Simulation summary

1. Bi2O2(SO3) [P1]: r²SCAN+SOC undoped thermopower at 900 K with ∇T along the direction of best electrical conduction 183 μV/K, zero-doping Seebeck coefficient at 900 K in the second most conductive principal direction -290 μV/K, intrinsic S at T = 900 K along the principal axis with the smallest σ -301 μV/K
2. tin(IV) sulfide (SnS$_2$) [#166], +1.6% biaxial strain in the (0001) plane, other dimensions held: HSE06+D3(BJ) (remark: without LO-TO splitting) highest phonon wavenumber at q = 0 (without LO–TO splitting) 365 cm^-1; vs expt.: unstrained SnS2 (P-3m1): highest zone-centre phonon = 339 cm⁻¹ (single crystal, room-temperature far-infrared reflectivity)
3. ε-Cu3Sn [Cmcm], Cu 2p core level, reference: copper, in space group 225: r²SCAN binding energy relative to the Fermi level 933.24 eV, XPS binding energy shift 0.54 eV, initial-state contribution to the core-level shift 0.32 eV, final-state contribution to the CLS 0.23 eV
4. ordered Ta$_3$Sn$_{0.5}$Ge$_{0.5}$ [#200]: r²SCAN mass density 14.88 g/cc, cohesive energy (E$_{coh}$) 6.98 eV/atom, DOS at the Fermi level 1.232 per eV per atom
5. barium yttrium oxide (BaY$_2$O$_4$) [#62], O interstitial, in the growth that favours it most: r²SCAN with HSE06 band edges (remark: further charges may be stable) formation energy (charge 0, Fermi level at VBM) 1.49 eV, formation energy (charge -1, Fermi level at VBM) 4.11 eV, formation energy (charge -2, Fermi level at VBM) 6.83 eV
6. LaZnAl$_6$ intermetallic [#123]: r²SCAN bulk modulus 73 GPa
7. O-terminated diamond(111) with a BaSi$_6$ overlayer: r²SCAN with HSE06 band edges (remark: this method failed its lab check) Schottky barrier Φ$_n$ 3.22 eV, Schottky barrier Φ$_p$ 2.07 eV
8. lanthanum bismuth oxide (La$_2$Bi$_2$O$_7$) [#227]: r²SCAN volume 15.8 Å^3/atom
9. Cd$_3$HgZn$_2$Te$_3$Se$_3$ [#8]: PBEsol+D3(BJ) (remark: doubtful: it includes the strain energy of another functional's geometry) Cd$_3$HgZn$_2$Te$_6$–Cd$_3$HgZn$_2$Se$_6$ mixing energy (Cm endmembers as reference) 9.867 meV atom⁻¹
10. ordered TaW$_{0.5}$Mo$_{0.5}$C$_2$ [#25], on the lattice of Ta2WMoN4: PBEsol electrical resistivity at 300 K 42.6 micro-ohm cm
11. Y2Fe2B2CN [P4mm]: r²SCAN number of electrons in occupied 2p states per C atom 3.3, C 2p-band center vs. E$_F$ (occupied states) -2.93 eV, number of electrons in occupied 2p states per N atom 4.1, N 2p-band center vs. E$_F$ (occupied states) -4.55 eV
12. zinc indium tin antimonide (ZnIn$_2$SnSb$_4$) [#121]: Boltzmann equation in r²SCAN fractional contribution of intermode tunnelling to κ$_{ph}$ at T = 300 K from the phonon Boltzmann equation in r2SCAN 0.79 %, average frequency-normalised phonon linewidth at 300 K (Boltzmann transport, r2SCAN) 0.91 %
13. Pt$_7$In intermetallic [#225]: r²SCAN reflectance (λ = 450 nm) 61 %, reflectance (λ = 550 nm) 67 %, reflectance (λ = 633 nm) 72 %, reflectance (λ = 650 nm) 73 %
14. rhodium indium germanide (Rh$_3$InGe$_2$) [#194]: r²SCAN bulk modulus 160 GPa
15. lithium cadmium bromide (Li$_2$Cd$_3$Br$_8$) [#12]: r²SCAN+rVV10 volume 27.4 Å^3/atom
16. magnesium nickel germanide (Mg$_2$NiGe$_2$) [#12]: r²SCAN optical dielectric constant (real part, 633 nm) 5.6, imaginary part of the dielectric constant at a wavelength of 633 nm 19
17. NiCoV4O12 [P1]: r²SCAN+U formation energy -2.12 eV/atom
18. CaSn$_2$GeTe$_4$ [#10]: r²SCAN+rVV10 NN Ge–Te separation 3.06 Å, NN Ca–Te separation 3.12 Å, NN Sn–Te separation 3.14 Å
19. perovskite mercury titanate [#167]: r²SCAN Ti-site V$_{zz}$ -0.34 ×10²¹ V/m², EFG asymmetry (Ti) 0.00, absolute value of the nuclear quadrupole coupling constant of titanium 2.03 MHz, frequency of the uppermost Ti NQR line 0.434 MHz, O-site V$_{zz}$ 3.60 ×10²¹ V/m², EFG asymmetry (O) 0.82
20. Y$_4$BBr$_6$ [#55]: r²SCAN+rVV10 Y-4d N(E$_F$) per eV per Y atom 0.70, B-2p N(E$_F$) per eV per B atom 0.064, Br-4p N(E$_F$) per eV per Br atom 0.031
21. Am$_2$ClF$_6$ [#12]: r²SCAN theoretical E$_g$ 0.00 eV
22. Bi2O2S [P-3m1], +2% biaxial strain in the (0001) plane, other dimensions held: TASK theoretical lowest direct bandgap 2.902 eV
23. calcium ytterbium oxide (Ca$_2$YbO$_3$) [#164]: r²SCAN bulk modulus 121 GPa
24. zinc molybdenum nitride (Zn$_3$MoN$_4$) [#31], -3% biaxial strain in the (001) plane: r²SCAN strain-induced change in total energy 20.63 meV atom⁻¹, mean in-plane stress σ$_∥$ (positive = tensile) -9.350 GPa